Experimentally, HfO2 (phase not stated) has a static permittivity of 25 (gate dielectric). We ran r²SCAN on cotunnite HfO<sub>2</sub> in Pnma, no. 62 and found that its static dielectric constant is 26.3.
We ran r2SCAN+rVV10 with HSE06 band edges on a cubic TlCl(110)/cubic NdN(100) stack, fit 2 (remark: 4f levels left out) and found that its valence offset (film less substrate) is -1.47 eV and its conduction offset (film less substrate) is 0.296 eV.
When positive charge carriers (holes) in Pt-In compound Pt<sub>3</sub>In<sub>2</sub> in P6<sub>3</sub>/mmc, no. 194 is calculated with r2SCAN + spin-orbit coupling (remark: The undoped crystal's own electrons and holes change the coefficient by 10 μV/K or more up to 10²¹ per cm³ at 300 K, up to 10²¹ at 600 K and up to 10²¹ at 900 K, and the second set's often at heavier doping and lower temperature too. Those values, of which some even have their sign reversed, hang on the overlap, and on giving electrons and holes the same relaxation time), the highest power factor over relaxation time (300 K) is 3.2 ×10¹⁰ W/(m K² s), the highest power factor over relaxation time (600 K) is 3.9 ×10¹⁰ W/(m K² s) and the highest power factor over relaxation time (900 K) is 0.92 ×10¹⁰ W/(m K² s).
We ran r²SCAN on Lu4Zr3O12 in P1 and found that its elastic constant (C11) is 299 GPa, its elastic constant (C12) is 146 GPa, its elastic constant (C13) is 144 GPa, its elastic constant (C22) is 280 GPa, its elastic constant (C23) is 127 GPa and its elastic constant (C33) is 262 GPa.
In the lab, C18H10Cl2O2S2 (P-1) at ambient pressure shows an optical gap of 2.08 eV (295 K, optical spectroscopy). When C18H10Cl2O2S2 in P-1 (at 3 GPa) is calculated with GW (G0W0 from HSE06), the calculated smallest direct gap is 2.883 eV.
In experiments on GdScO3 (Pnma), the volume is 12.47 Å³/atom (diffraction). We ran revPBE on orthorhombic GdScO<sub>3</sub> and found that its volume is 13.0 Å³/atom.
We ran the study of adsorption in HSE06+D4 (starting from r2SCAN's structures) on the (110) surface of HfCuGe in I4/mmm and found that its adsorption energy of O by HSE06+D4 is -1.188 eV.
We ran r2SCAN+U on the copper magnesium cobalt oxide CuMg<sub>14</sub>CoO<sub>16</sub> in Pmmm, no. 47 and found that its distance to the next valence band of its spin is 0.61 eV.
We ran r²SCAN on the (100) surface of Y-Hf-Ga compound Y<sub>2</sub>HfGa<sub>2</sub> in P4/mbm, no. 127 (t<sub>film</sub> = 18.2 Å) and found that its density of states within about 0.2 eV of the Fermi level is 0.927 states/eV per atom.
We ran r²SCAN on the Sr-Pt-Zn compound Sr<sub>2</sub>Pt<sub>3</sub>Zn<sub>6</sub> in P-62m, no. 189 and found that its electrons per atom (filled shells, Pt 5d) is 9.5, its band centre from the Fermi level (filled shells, Pt 5d) is -3.08 eV, its electrons per atom (filled shells, Zn 3d) is 10 and its band centre from the Fermi level (filled shells, Zn 3d) is -7.40 eV.
We ran r²SCAN on the Sc-Ni-Zn compound Sc<sub>2</sub>Ni<sub>3</sub>Zn<sub>4</sub> in Fmmm, no. 69 and found that its interband ε2 (0.5 eV) is 98, its interband ε2 (0.75 eV) is 53, its interband ε2 (1 eV) is 38, its interband ε2 (1.25 eV) is 42, its interband ε2 (1.5 eV) is 33 and its interband ε2 (2 eV) is 21.
When ordered W<sub>0.1875</sub>Mo<sub>0.8125</sub> in Amm2, no. 38 is calculated with r²SCAN, the bulk modulus is 282 GPa.
We ran r²SCAN on Ca3C3Br2 in Cmcm and found that its bulk modulus is 58 GPa.
We ran r²SCAN on the Tm-Ni-In compound TmNiIn in P-62m, no. 189 and found that its wavelength (dip in reflectance) is 450 nm and its reflectance (dip in reflectance) is 47 %.
We ran r²SCAN on La<sub>4</sub>ON<sub>3</sub> in Cmmm, no. 65 and found that its elastic constant (C11) is 222 GPa, its elastic constant (C12) is 82.2 GPa, its elastic constant (C13) is 89.5 GPa, its elastic constant (C22) is 238 GPa, its elastic constant (C23) is 82.6 GPa and its elastic constant (C33) is 225 GPa.
When the Y-Zr-Fe compound YZrFe<sub>4</sub> in F-43m, no. 216 is calculated with r²SCAN, the absorption of a small sphere in water (400 to 700 nm) is 14 μm²/μm³ and the absorption of a small sphere in water (700 to 1350 nm) is 3.7 μm²/μm³.